When tetragonal Be2PoTe (I-42d, No. 122) is calculated with r2SCAN, the volume is 24 A^3/atom. We ran r2SCAN+SOC on orthorhombic Y5ScIr3Pd3 (Imm2, No. 44) and found that its volume is 20 A^3/atom. We ran r2SCAN on monoclinic Fe6Rh5Pt (P2/m, No. 10) and found that its volume is 14 A^3/atom. Measurements on Nb3As (P42/n) find a volume of 17.22 Å³/atom (diffraction). We ran revTPSS on Nb3As (Pm-3n) and found that its volume is 17 A^3/atom. When L12-ordered AgAu3 is calculated with r2SCAN+rVV10, the volume is 17 A^3/atom. When monoclinic Ti4Ir3 (C2/m, No. 12) is calculated with PBEsol, the volume is 15 A^3/atom. We ran r2SCAN+rVV10 on orthorhombic FrP7 (Pbcm, No. 57) and found that its volume is 27 A^3/atom. We ran r2SCAN on tetragonal MnIr4CuGa2 (P4/mmm, No. 123) and found that its volume is 14 A^3/atom. We ran r2SCAN+rVV10 on monoclinic ordered Sc0.25Al0.75N (Cm, No. 8) and found that its volume is 11 A^3/atom. When PmSI (R-3m) is calculated with r2SCAN+rVV10, the volume is 33 A^3/atom. We ran r2SCAN on tetragonal ScNbGe (P4/nmm, No. 129) and found that its volume is 19 A^3/atom. Experiment gives unstrained Ga2O3 (C2/m) a volume of 10.44 Å³/atom (273 K, diffraction). We ran MACE-MPA-0 (machine-learned potential) on Rh2O3(II)-type Ga2O3 (-2% uniaxial strain along [001]) and found that its volume is 10 A^3/atom. We ran r2SCAN on monoclinic Sc6SiSe2S3 (C2/m, No. 12) and found that its volume is 19 A^3/atom. We ran r2SCANh on triclinic Rb4La4Ta6ReSbO28 (P1, No. 1) and found that its volume is 15 A^3/atom. We ran PBEsol on tetragonal Ca2MgGa7 (P-4m2, No. 115) and found that its volume is 20 A^3/atom. We ran PET-OMAD-S (machine-learned potential) on tetragonal Zn2SbBr (P-4m2, No. 115) and found that its volume is 27 A^3/atom.